Computed values

## trigonal FeI2 in P-3m1, no. 164, at the r2SCAN+U+rVV10 geometry
LC-ωPBE results
theoretical band gap: 7.3 eV

## cubic MgZn3S4 in P-43m, no. 215
evGW0 results
theoretical band gap: 4.2 eV
expt.: Zn0.75Mg0.25S (alloy, P63mc): band gap = 3.95 eV (film, 300 K, optical transmission)

## CuAu-ordered Ga2PAs in P-4m2, -1% biaxial strain in the (001) plane
GW (G₀W₀@PBE) results
theoretical band gap: 1.6 eV
expt.: unstrained Ga2PAs (alloy, F-43m): band gap = 2.0 eV (300 K)

## pyrite-type MgTe2
HSE06 results
theoretical band gap: 1.8 eV

## monoclinic RbBiMnSe3 in P21/m, no. 11
HSE06 results
theoretical band gap: 2.2 eV

## cubic Sr3InO in Pm-3m, no. 221, ε_biax = +2% in the (001) plane
r2SCAN results
theoretical band gap: 0.0 eV

## trigonal Mg3Hg3Se4Te2 in P3m1, no. 156
AM05 results
theoretical band gap: 0.0 eV

## orthorhombic WMoPt2 in Pmmm, no. 47
HSEsol results
theoretical band gap: 0.0 eV

## rhombohedral Mn3Cr(PO4)6 in R3, no. 146
r²SCAN+U results
theoretical band gap: 0.4 eV

## triclinic LiEuP3O9 in P-1, no. 2
HSE06 results
theoretical band gap: 3.1 eV

## layered perovskite K2ZnF4
LAK results
theoretical band gap: 5.0 eV

## Zr2Ti2C3 in C2/m
HSEsol results
theoretical band gap: 0.0 eV

## monoclinic Ca4Al2Si2O11 in C2, no. 5
an optimally tuned hybrid results
theoretical band gap: 8.0 eV

## SrMo6S8 in R-3
HSE06 results
theoretical band gap: 0.3 eV

## Rb2CaSnBr6 in P21/c
r²SCAN+rVV10 results
theoretical band gap: 3.5 eV

## tetragonal Na2TlNbO4 in I-42m, no. 121, ε_biax = +1% in the (110) plane
optB86b-vdW results
theoretical band gap: 3.5 eV

## LiAlS2 in P-3m1
DD-r²SCANH results
theoretical band gap: 4.3 eV

## Ba4AlP4 in P42/nmc
HSE06 results
theoretical band gap: 0.0 eV

## orthorhombic TaMnIrNi in Pmmm, no. 47, using the VMnIrNi cell parameters
PBEsol results
theoretical band gap: 0.0 eV

## CsCrV2O7 in P2/c
r²SCAN+U results
theoretical band gap: 1.9 eV

## monoclinic Zr8C3N2 in C2/m, no. 12
r2SCAN results
theoretical band gap: 0.0 eV

## monoclinic Mg3Hf2TaN6 in C2/m, no. 12
v2-sregTM results
theoretical band gap: 0.0 eV

## NaYS2 in R-3m
HSE06 results
theoretical band gap: 3.3 eV
expt.: NaYS2 (R-3m): band gap = 4.01 eV (doped, band edge in photoluminescence excitation)

## tetragonal Sc2NiPd in P4/mmm, no. 123
r2SCAN results
theoretical band gap: 0.0 eV

## cubic ScRhCoIn in F-43m, no. 216, (110) surface plane, 6.6 Å thick
r2SCAN results
theoretical band gap: 0.0 eV

## orthorhombic Ba2SeO5 in Pnma, no. 62
HSE06+D3 results
theoretical band gap: 4.8 eV

## orthorhombic AgCNS in Pnnm, no. 58
HSE06 results
theoretical band gap: 3.5 eV
expt.: AgCNS (C2/c): band gap = 3.4 eV (powder, nanostructure, diffuse reflectance)

## triclinic Bi(N3)3 in P-1, no. 2
r²SCAN+rVV10 results
theoretical band gap: 2.5 eV

## tetragonal Na5Co2S5 in I4mm, no. 107
r2SCAN results
theoretical band gap: 0.0 eV

## W2Co in Cmcm
HSE06 results
theoretical band gap: 0.0 eV

## Dy4Mg2HfZrO12 in P-1
HSE06 results
remark: 4f levels left out
theoretical band gap: 6.2 eV

## triclinic AlTiW2O8 in P-1, no. 2
HSE06 results
theoretical band gap: 1.1 eV